- SrAl2B2O7 (R32, hexagonal axes, 36 atoms per cell, diffraction): conventional cell volume (experimental) 498 Å³